Calculated properties

crystal & symmetry & case & theory & remark & result & measured \\
\hline
Ni9In7Ga2 & P6/mmm & - & r2SCAN & - & volume 16.3 Å³/atom & - \\
La$_{3}$CrSe$_{6}$ & Pnnm & - & r2SCAN+rVV10 & - & electron density of states mass 0.33 m_e; effective density of conduction states at 300 K 4.8e+18 per cm³; distance to the next conduction band of its spin 0.18 eV; distance to the conduction bottom of the other spin 0.21 eV; hole mass 0.46 m_e; hole density of states mass 0.34 m_e & - \\
zinc tin trioxide (ZnSnO$_{3}$) & Pnma & - & r2SCAN shifted to the HSE06 gap & - & refractive index at long wavelengths 2.01; electronic permittivity 4.04; refractive index at 589 nm 2.06; birefringence at long wavelengths 0.021; birefringence at 589 nm 0.019; Abbe number 26 & - \\
CeTh$_{3}$O$_{8}$ & Pm$\bar{3}$m & - & r2SCAN & - & energy above hull 7 meV/atom; cohesive energy 7.78 eV/atom; density 9.30 g/cm³; formation energy with spin-orbit coupling -4.069 eV/atom & - \\
Li$_{2}$Mg$_{2}$PdCuSn$_{2}$ & P$\bar{4}$m2 & - & r2SCAN & - & plasma frequency 4.93 eV; rms Fermi velocity 8.82 ×10⁵ m/s; resistivity times mean free path 19.2 ×10⁻¹⁶ Ω m²; lowest plasma frequency 4.48 eV; highest plasma frequency 5.14 eV; resistivity times mean free path along best axis 17.5 ×10⁻¹⁶ Ω m² & - \\
moissanite-6H (carborundum) & - & - & HSE06 & - & calculated band gap 2.92 eV & band gap = 2.9 eV (6H, 298 K) \\
Mn$_{2}$HfS$_{4}$ & P4$_{1}$22 & - & r2SCAN & - & energy above hull 20 meV/atom; cohesive energy 4.91 eV/atom; density 4.76 g/cm³; formation energy with spin-orbit coupling -1.392 eV/atom & - \\
RbLaPbF$_{6}$ & P3 & - & r2SCAN+rVV10 & doubtful & mean electron mass 2.00 m_e & - \\
Yb$_{3}$B$_{5}$O$_{12}$ & Pmna & - & HSE06 & - & calculated least direct gap 4.41 eV & - \\
Ni2TiGa & P63/mmc & - & r2SCAN & - & width of hyperbolic range 0.29 eV; mean interband ε2 from 800 to 2500 nm 31 & - \\
C-type holmium sesquioxide & - & at T = 600 K & r2SCAN & - & lattice thermal conductivity 6.5 W/(m K); isotopically pure lattice thermal conductivity 6.5 W/(m K); lattice thermal conductivity in 100 nm grains 4.1 W/(m K); lattice thermal diffusivity 2.4 mm²/s; isochoric heat capacity 2.68 MJ/(m³ K); heat capacity weighted anharmonic linewidth percent of frequency 2.9 & - \\
Ba$_{3}$Y$_{2}$O$_{6}$ & I4/mmm & N$_{\mathrm{O}}$, Wyckoff 4e, fractional coordinates (0, 0, 0.3), defect formation energy minimized over allowed chemical potentials & r2SCAN with HSE06 band edges & further charges may be stable & formation energy with Fermi level in mid gap 1.59 eV & - \\
hafnium zirconate (HfZrO$_{4}$) & Pc & (Y$_{\mathrm{Zr}}$ + Sr$_{\mathrm{Hf}}$) complex, long-range-ordered alloy & PBE0 & - & binding energy (positive if they attract) (Sr_Hf(0) + Y_Zr(-1) → Sr_Hf–Y_Zr(-1)) 0.10 eV; binding energy (positive if they attract) (Sr_Hf(-2) + Y_Zr(-1) → Sr_Hf–Y_Zr(-3)) -0.25 eV & - \\
Tl2Y2Te3Se & P3m1 & - & r2SCAN+rVV10 shifted to the HSE06 gap & - & refractive index at long wavelengths 2.90; electronic permittivity 8.38; refractive index at 589 nm 3.27; birefringence at long wavelengths 0.111; birefringence at 589 nm 0.117; onset of direct absorption at 1 per μm 2.76 eV & - \\
CTGS (calcium tantalum gallium silicate) & - & - & HSE06 & - & isotropic shear modulus 35.9 GPa; isotropic Young's modulus 97.0 GPa; isotropic Poisson's ratio 0.352; elastic constant C11 157 GPa; elastic constant C12 73.5 GPa; elastic constant C13 77.1 GPa & C11 = 159.8 GPa (4.2 K, ultrasonic pulse-echo), C12 = 83.15 GPa (4.2 K, ultrasonic pulse-echo), C13 = 70.6 GPa (4.2 K, ultrasonic pulse-echo) \\
ZnPdPt$_{2}$O$_{6}$ & Cmmm & - & r2SCAN & - & mean Bader basin volume (Zn) 9.6 Å³; mean Bader basin volume (Pd) 15.3 Å³; mean Bader basin volume (Pt) 13.0 Å³; mean Bader basin volume (O) 10.1 Å³ & - \\